{"formula": "SiCH2Br2", "sg": "Ima2, orthorhombic", "xc": "r²SCAN+rVV10", "frequency of the highest optical mode at q = 0 neglecting LO–TO splitting [cm^-1]": 3064, "position of the strongest Raman peak between 120 and 400 cm⁻¹ [cm^-1]": 341, "Raman efficiency of the most intense line between 120 and 400 cm⁻¹ [10⁻⁹ per cm and steradian]": 184.1, "Raman efficiency summed over all non-longitudinal modes between 120 and 400 cm⁻¹ [10⁻⁹ per cm and steradian]": 363.5, "area of the dominant Raman band in the 120–400 cm⁻¹ window normalised to the whole-spectrum area [%]": 23}
{"formula": "B2MnO6Si", "sg": "R-3, rhombohedral", "case": "double counting: following, kelvin: 600", "xc": "PBEsol+DMFT at 600 K", "share of the density of states projected onto magnetic ions at the poorer gap edge in dynamical mean-field theory (0 if there is no gap or a wide band sets it) [%]": 21, "DMFT average long-lived local moment per Mn atom [μB]": 4.9}
{"formula": "BaMg2As2", "sg": "I4/mmm", "xc": "r2SCAN meta-GGA", "density ρ [g/cc]": 4.31, "energy above the convex hull of competing phases [meV/atom]": 35, "energy of cohesion [eV/atom]": 3.36}
{"formula": "ordered Sc0.5In0.5N", "sg": "P-4m2, tetragonal", "xc": "DFT (PBEsol)", "elastic Debye temperature θD [K]": 394.5}
{"formula": "Pt3Ir", "sg": "P-6m2", "case": "on the lattice of Ru3Ir", "xc": "RPBE", "DOS near EF (about ±0.2 eV) [states/eV per atom]": 1.633, "avg. Fermi velocity vF [10⁵ m/s]": 3.143}
{"formula": "CeLi2P2", "sg": "P-3m1, trigonal", "case": "temperature: 600, doping: 21", "xc": "scattering in proportion to the density of states in r²SCAN with spin-orbit coupling", "S (n-type, 10²¹ cm⁻³, 600 K, 1/τ ∝ DOS) [μV K⁻¹]": -426, "S (p-type, 10²¹ cm⁻³, 600 K, 1/τ ∝ DOS) [μV K⁻¹]": 192}
{"formula": "Mn2O3Pr2Se2", "sg": "I4/mmm, tetragonal", "xc": "r2SCAN meta-GGA", "remark": "4f moments left out", "maximum local moment m_max [μB]": 3.90, "Js [T]": 0.00, "energetic preference for ferromagnetism over the lowest-lying alternative ordering [meV per magnetic atom]": -185}
{"formula": "Fe2GaMn", "sg": "P4/mmm, tetragonal", "xc": "r2SCAN meta-GGA", "root-mean-square Fermi speed ⟨v_F²⟩^(1/2) [10⁵ m/s]": 3.13}
{"formula": "Al2SrTe4", "sg": "I422, tetragonal", "xc": "r²SCAN+rVV10", "density ρ [g/cc]": 4.69, "energy of cohesion [eV/atom]": 3.76}
{"formula": "cassiterite (tin dioxide)", "case": "-0.75% biaxial strain in the (001) plane", "xc": "DFT (PBEsol)", "out-of-plane strain normal to (001) [%]": 0.553}
{"formula": "PtSiW", "sg": "F-43m, cubic", "xc": "PET-OMat-S (machine-learned potential)", "lowest Γ-point phonon frequency excluding acoustic modes (imaginary reported as negative) [cm^-1]": 160.3}
{"formula": "AlGaH4Rb2", "sg": "Pmma, orthorhombic", "xc": "r2SCAN meta-GGA", "density ρ [g/cc]": 2.73, "energy above the convex hull of competing phases [meV/atom]": 12, "energy of cohesion [eV/atom]": 2.43}
{"formula": "BrGeI", "sg": "Pnma, orthorhombic", "xc": "HSE06 hybrid DFT", "theoretical lowest direct bandgap [eV]": 3.15}
{"formula": "LaCuZnAs2", "sg": "P3m1", "xc": "HSE06 hybrid DFT", "theoretical E_gap [eV]": 0.43}
{"formula": "AlPt2Y", "sg": "P6_3/mmc, hexagonal", "xc": "r2SCAN meta-GGA", "density ρ [g/cc]": 11.27, "energy above the convex hull of competing phases [meV/atom]": 18, "energy of cohesion [eV/atom]": 6.03, "density of states at the Fermi energy [per eV per atom]": 0.49}
{"formula": "ordered Cs0.75Li0.25Au", "sg": "Pmmn, orthorhombic", "xc": "r2SCAN meta-GGA", "theoretical E_gap [eV]": 0.96}
{"formula": "Mg2GeSiO6", "sg": "R3", "case": "Au substituting for Mg (site 2 of 2), 1 in 8", "xc": "PET-OMat-S (machine-learned potential)", "substitutional energy [eV]": 8.04}
{"formula": "LiPd2Cd", "sg": "Fm-3m", "xc": "r2SCAN meta-GGA", "enthalpy of formation [eV/atom]": -0.46}
{"formula": "AlCNb2 MAX phase", "sg": "P6_3/mmc, hexagonal", "case": "at 6 GPa", "xc": "r2SCAN meta-GGA", "phonon-induced electrical resistivity parallel to the basal plane at 300 K [μΩ-cm]": 10.14, "phonon-limited resistivity along the c axis at 300 K [μΩ-cm]": 54.82, "e-ph coupling constant": 0.317, "electronic MFP λe (T = 300 K) [nm]": 10.23, "lab value": "AlCNb2 (P63/mmc) at ambient pressure: resistivity 29 μΩ cm (300 K), resistivity 39 μΩ cm (295 K)"}
{"formula": "AgBi2RbSe4", "sg": "R-3m, rhombohedral", "case": "element: Ag", "xc": "PET-MAD, harmonic (on a structure that the potential relaxed and DFT didn't)", "lowest zone-center optical phonon frequency (MLIP, imaginary shown as negative) [cm^-1]": 30, "highest Γ-point phonon frequency without LO-TO splitting (machine-learning potential) [cm^-1]": 168, "lowest phonon frequency at cell-doubling wavevectors from a machine-learning potential (negative if imaginary) [cm^-1]": 12, "most negative phonon frequency (MLIP, 0 if no imaginary modes) [cm^-1]": 0, "maximum phonon frequency (machine-learning potential) [cm^-1]": 169, "first moment of the normalised phonon DOS from a machine-learned potential [cm^-1]": 87}
{"formula": "Cd2Zr3", "sg": "I4/mmm, tetragonal", "xc": "r2SCAN meta-GGA", "enthalpy of formation [eV/atom]": -0.14}
{"formula": "AlI6Sb", "sg": "P-1, triclinic", "xc": "DFT (PBE)", "enthalpy of formation [eV/atom]": -0.49}
{"formula": "O3-NaO2Rh", "xc": "DFT (PBEsol)", "theoretical minimum direct energy gap [eV]": 1.361, "lab value": "band gap 1.8 eV (298 K, UV-vis diffuse reflectance)"}
{"formula": "calcium carbonate", "sg": "P2_1/m, monoclinic", "xc": "r2SCAN meta-GGA", "volume [Å³/atom]": 11.6, "lab value": "CaCO3 (R-3c): volume 12.14 Å³/atom (diffraction)"}
{"formula": "BaN2RaZn", "sg": "P4/nmm, tetragonal", "xc": "HSE06 hybrid DFT", "HSE06 Fermi surface complexity factor for electrons": 2.9, "HSE06 electron DOS mass [m0]": 1.61, "effective mass m* of electrons along the axis of smallest mass from the HSE06 hybrid functional [m0]": 0.43, "HSE06 conduction-band effective mass in the heavy-mass direction [m0]": 1.37, "smallest HSE06-calculated vertical energy difference between the electron band and the next band near the CB edge [eV]": 0.00, "assured n-type complexity factor calculated with the HSE06 hybrid functional": 2.9}
{"formula": "cubic boron arsenide", "case": "+3% biaxial strain in the (001) plane, other dimensions held", "xc": "DFT (PBEsol)", "mh* (harmonic average over directions) [m0]": 0.215, "strain energy [meV/atom]": 24.82, "average in-plane stress (σxx + σyy)/2 (tensile > 0) [GPa]": 9.197}
{"formula": "AlN: AlN with 1 B, 1 Sc and 1 H added, and 2 Al removed, in charge state −1, structure cb25fe", "xc": "PBEsol", "energy relative to the starting structure [eV]": -1.87}
{"formula": "zinc-blende ZnSe", "sg": "F-43m, cubic", "xc": "PBEsol on HSE06 bands + spin-orbit coupling", "directionally averaged electron mobility at 300 K [cm² V⁻¹ s⁻¹]": 798.3, "electron mobility parallel to the applied stress at 300 K [cm² V⁻¹ s⁻¹]": 798.3, "average μe perpendicular to the stress direction at T = 300 K [cm² V⁻¹ s⁻¹]": 798.3, "hole mobility at 300 K averaged over x, y and z [cm² V⁻¹ s⁻¹]": 77.41, "hole mobility parallel to the applied stress at 300 K [cm² V⁻¹ s⁻¹]": 77.41, "average hole mobility perpendicular to the stress at 300 K [cm² V⁻¹ s⁻¹]": 77.41, "lab value": "electron mobility 540 cm²/(V s) (300 K, drift mobility, purest material), hole mobility 28 cm²/(V s) (zincblende, 300 K, intrinsic)"}
{"formula": "BaBiMn2Sb", "sg": "P3m1, trigonal", "xc": "RPBE", "DOS near EF (about ±0.2 eV) [states/eV per atom]": 0.338, "maximum site-projected spin moment [μB]": 3.600}
{"formula": "Cl2H6NP", "sg": "C2/m, monoclinic", "xc": "r²SCAN+D4", "enthalpy of formation [eV/atom]": -0.52}
{"formula": "BiO2Tl", "sg": "P2/c, monoclinic", "xc": "r²SCAN+rVV10", "magnetic moment [Bohr magnetons per atom]": 0.00}
{"formula": "zinc-blende boron phosphide", "xc": "GLLB-SC", "CBM effective mass [m0]": 0.31, "lab value": "electron mass 0.67 m_e (zincblende, 300 K)"}